DFT results

compound & space group & functional & bulk elastic modulus [GPa] & lab value \\
\hline
monoclinic Pd8Ge2Bi & C2/m, no. 12 & r2SCAN meta-GGA & 136 & - \\
cubic ReO3 & - & r2SCAN meta-GGA & 267 & bulk modulus 200 GPa (isothermal, linear PV fit) \\
orthorhombic yttrium silver telluride Y4AgTe3 & Cmmm, no. 65 & r²SCAN+rVV10 & 63 & - \\
trigonal Zr6CO8Se2 & P-3m1, no. 164 & r²SCAN+rVV10 & 99 & - \\
tetragonal Mg4RbAs2P & P4/mmm, no. 123 & r²SCAN+rVV10 & 32 & - \\
cubic Sc2NiCu intermetallic & Fm-3m, no. 225 & r2SCAN meta-GGA & 106 & - \\
hexagonal Sr6ZnBi2 intermetallic & P-62m, no. 189 & r2SCAN meta-GGA & 25 & - \\
tetragonal gadolinium vanadium oxide GdVO4 & I4_1/amd, no. 141 & revPBE & 109 & bulk modulus 114.6 GPa (powder, ultrasonic measurements) \\